Task: estimate the Stillinger-Weber (force field) result for HgZnSSe (P3m1).
Answer: mean atomic volume 23.8 Å^3/atom

Q: What does PET-OMAD-S (machine-learned potential) give for HfNi2Ga (Fm-3m)?
A: The mean atomic volume is 13.5 Å^3/atom.
In the lab, it shows a volume of 13.81 Å³/atom (diffraction).

Q: What does MACE-MPA-0 (machine-learned potential) give for RuVN2 (P-6m2)?
A: The mean atomic volume is 9.2 Å^3/atom.

Q: What does PET-MAD-S 1.6 (machine-learned potential) give for ZrNb3C4 (Pmmm)?
A: The mean atomic volume is 11.7 Å^3/atom.

Task: estimate the SCAN result for W (Im-3m).
Answer: mean atomic volume 15.6 Å^3/atom
Experimentally, it has a volume of 15.85 Å³/atom (diffraction).

Q: What does DFT (r2SCAN) give for SrRh2Ga2 (Fddd)?
A: The mean atomic volume is 20.4 Å^3/atom.

Q: What does DFT (r2SCAN) give for Mn2AgHg (Fm-3m)?
A: The mean atomic volume is 17.3 Å^3/atom.

Q: What does DFT (LDA) give for rock-salt potassium bromide (Fm-3m)?
A: The mean atomic volume is 32.5 Å^3/atom.
Experimentally, it has a volume of 35.94 Å³/atom (diffraction).

Task: estimate the revPBE result for ScAuC (P6_3mc).
Answer: mean atomic volume 15.7 Å^3/atom

Q: What does DFT (PBEsol) give for Ga2PAs (P-4m2)?
A: The mean atomic volume is 21.3 Å^3/atom.

Q: What does DFT (r2SCAN) give for CsNaPb2Te3 (R3m)?
A: The mean atomic volume is 38.3 Å^3/atom.

Q: What does r2SCAN+rVV10 give for ZnSi(OH)6 (P1)?
A: The mean atomic volume is 6.7 Å^3/atom.

Task: estimate the r2SCAN+rVV10 result for K3Ba2SrBi3 (Imm2).
Answer: mean atomic volume 46.6 Å^3/atom

Q: What does DFT (r2SCAN) give for BaGa2GeSe6 (P1)?
A: The mean atomic volume is 27.3 Å^3/atom.

Q: What does r2SCAN+D4 give for La2PtGeI2 (P3m1)?
A: The mean atomic volume is 32.7 Å^3/atom.

Task: estimate the HSE06+D3 result for AsI3 (R-3).
Answer: mean atomic volume 35.7 Å^3/atom
In experiments on it, the volume is 40.19 Å³/atom (diffraction).